compound  space group  system  theory  result  measured
tetragonal TiNi5Ga2  I4/mmm, #139  -  r2SCAN  bulk resistivity times mean free path along the axis where the product is largest 26.7 ×10⁻¹⁶ Ω m²  -
tetragonal BaPd2O3  I41/amd, #141  at T = 300 K  r2SCAN  κL 3.6 W/m·K; κ_lat without phonon-isotope scattering 3.7 W/m·K; lattice thermal conductivity at a crystallite size of 100 nm 2.7 W/m·K; phononic thermal diffusivity 1.7 mm²/s; heat capacity at constant volume (Cv) 2.14 MJ/(m³ K); heat-capacity-weighted phonon–phonon linewidth in per cent of frequency 4.2  -
tetragonal Co2NiCuBe3  I4mm, #107  -  r2SCAN  compression modulus 175 GPa  -
Sr2TlN  Cmcm  -  r²SCAN+rVV10  ⟨q_Bader⟩(Sr) 1.34 e; ⟨q_Bader⟩(Tl) -0.74 e; ⟨q_Bader⟩(N) -1.94 e  -
rhombohedral InUBr6  R-3, #148  -  r²SCAN+U  in-plane (ab) hole effective mass 4.7 m0; hole effective mass along c 1.6 m0  -
hexagonal CoZn2Si  P63/mmc, #194  -  r2SCAN  CIE L* 73; a* coordinate in CIELAB color space -2; yellowness (b*) -1; CIELAB chroma 2  -
cubic Cs2LiBiBr6  Fm-3m, #225  -  r²SCAN+rVV10  highest-frequency Br NQR line 85.2 MHz  -
double perovskite NaLa2RuO6  -  -  r2SCAN  maximum atomic magnetic moment μ_max 1.58 μ_B; magnetisation μ0M 0.00 T; min(E_non-FM) − EFM -9 meV per magnetic atom  ordered moment = 1.87 μB (monoclinic double perovskite, for Ru, 4 K, neutron powder diffraction)
orthorhombic Na2N2O3·H2O  Pbcm, #57  -  r2SCAN  enthalpy of formation -0.9 eV/atom  -
trigonal CsTiO6I  P312, #149  (0001) biaxial strain, ε = -3%  r2SCAN  mean atomic volume 17 Å³ per atom  -
AlGe  Cm  -  r2SCAN  unscreened plasma frequency 6.02 eV; Fermi-surface rms average of vF 12.5 ×10⁵ m/s; λ × ρ0 18.4 ×10⁻¹⁶ Ω m²; ħω_p,min 1.58 eV; Drude plasma energy (maximum over directions) 9.50 eV; ρλ product along the best axis 8.37 ×10⁻¹⁶ Ω m²  -
orthorhombic Ag2Au6Sb  Cmmm, #65  -  r2SCAN  DOS at EF 0.30 per eV per atom  -
monoclinic Mg2Sn4Bi3As  Cm, #8  -  HSE06  theoretical bandgap energy 0.0 eV  -
monoclinic HfTiS4  P2/m, #10  -  HSE06+SOC  intrinsic Seebeck coefficient at 600 K 127 μV K⁻¹; intrinsic Seebeck coefficient at 900 K 107 μV K⁻¹  -
monoclinic MgZn2Ga8  C2/m, #12  -  r2SCAN  interband ε2 at 0.5 eV 246; interband ε2 at 0.75 eV 156; interband ε2 at 1 eV 91; interband ε2 at 1.25 eV 63; interband ε2 at 1.5 eV 43; interband ε2 at 2 eV 24  -
monoclinic Sr3Co2CmO8  Cm, #8  -  r²SCAN+U  partial DOS of Sr 4d states at EF per eV and Sr atom 0.003; partial DOS of Co 3d states at EF per eV and Co atom 0.13; Cm 6d partial density of states at the Fermi level per eV per Cm atom 0.005; Cm 5f partial density of states at the Fermi level per eV per Cm atom 0.026; partial DOS of O 2p states at EF per eV and O atom 0.054  -